DFT results

Formula & Symmetry & System & experiment & Functional & Result \\
\hline
BiAs$_{2}$S$_{4}$ & P1, No. 1 & - & - & r2SCAN & refractive index with the optical electric field at polar angle 51° from the z-axis and azimuthal angle 98° from the x-axis 2.883; refractive index with the optical electric field at polar angle 78° from the z-axis and azimuthal angle −162° from the x-axis 3.092; refractive index with the optical electric field at polar angle 41° from the z-axis and azimuthal angle −58° from the x-axis 3.278 \\
Ga5As4Sb & I-4 & (100) surface, 4.5 Å film & - & r2SCAN & surface energy γ 1.13 J/m² \\
Fe4Ir8In3Ga & Pm-3m & - & - & PBEsol & cell volume per atom 14.5 Å3/atom \\
calcium peroxide & C2/c, No. 15 & hole transport & - & HSE06 + SOC & largest ratio of power factor to scattering time at room temperature 5.9 ×10¹⁰ W/(m K² s); largest ratio of power factor to scattering time at 600 K 17 ×10¹⁰ W/(m K² s); largest ratio of power factor to scattering time at 900 K 32 ×10¹⁰ W/(m K² s) \\
Ba2RhZn & P63/mmc & - & - & r2SCAN+rVV10 & mean Bader basin volume V$_{Bader}$ of Ba 46.7 Å3; mean Bader basin volume V$_{Bader}$ of Rh 30.4 Å3; mean Bader basin volume V$_{Bader}$ of Zn 20.8 Å3 \\
full-Heusler Ru$_{2}$TiSi(111) & - & top layer Ti, then Ru, from the bulk band edges & - & HSE06 & VBM depth below vacuum 2.84 eV \\
C$_{8}$H$_{18}$Cl$_{2}$N$_{2}$O$_{2}$Zn & P$\bar{1}$, No. 2 & - & - & r2SCAN+rVV10 & stiffness coefficient c$_{24}$ 0.8 GPa; stiffness coefficient c$_{25}$ -0.3 GPa; stiffness coefficient c$_{26}$ -1.7 GPa; stiffness coefficient c$_{34}$ -1.5 GPa; stiffness coefficient c$_{35}$ -0.2 GPa; stiffness coefficient c$_{36}$ 0.8 GPa \\
PdHfSe$_{2}$ & P2$_{1}$/c, No. 14 & - & - & r2SCAN+rVV10 & mean Bader basin volume V$_{Bader}$ of Pd 19.1 Å3; mean Bader basin volume V$_{Bader}$ of Hf 13.3 Å3; mean Bader basin volume V$_{Bader}$ of Se 30.2 Å3 \\
half-Heusler HoAuPb & - & - & volume 25.27 Å³/atom (diffraction) & r2SCAN & cell volume per atom 25.7 Å3/atom \\
Hf$_{2}$Ir$_{2}$BiSb & Pm, No. 6 & - & - & r2SCAN shifted to the HSE06 gap + SOC & n$_{∞}$ 3.98; electronic part of the relative permittivity (ε$_{el}$) 15.9; refractive index at a wavelength of 589 nm 4.40; long-wavelength birefringence 0.016; birefringence at 589 nm 0.062; direct absorption onset at α = 1 μm⁻¹ 0.68 eV \\
FeBi$_{2}$ & I4/mcm, No. 140 & - & - & WC & magnetic moment 0.80 μB/atom \\
RbIO2F2 & Pca21 & - & - & r2SCAN & specific heat c$_{v}$ at 298 K 0.447 J/g·K \\
TiVB$_{2}$ & P2$_{1}$/c, No. 14 & - & - & PBEsol & cell volume per atom 9.6 Å3/atom \\
Na$_{2}$HPO$_{4}$·H$_{2}$O & P$\bar{1}$, No. 2 & at T = 300 K & - & r2SCAN & κ$_{ph}$ 1.7 W/m·K; lattice thermal conductivity without isotope scattering 1.7 W/m·K; lattice thermal conductivity κ$_{L}$ for 100 nm grains 1.6 W/m·K; phonon thermal diffusivity D$_{ph}$ 0.71 mm²/s; heat capacity at constant volume (C$_{v}$) 2.46 MJ/(m³ K) \\
chalcopyrite MgSiAs2 & I-42d & (110) surface & - & r2SCAN+rVV10 & surface electron affinity (semilocal DFT) 3.88 eV; surface semilocal ionization energy 5.33 eV \\
ordered Sb$_{2}$Se$_{2.25}$S$_{0.75}$(01$\bar{1}$) & P$\bar{1}$, No. 2 & top layer 2 Se, then 2 Se, from the bulk band edges & - & r2SCAN+rVV10 & VBM depth below vacuum 5.80 eV \\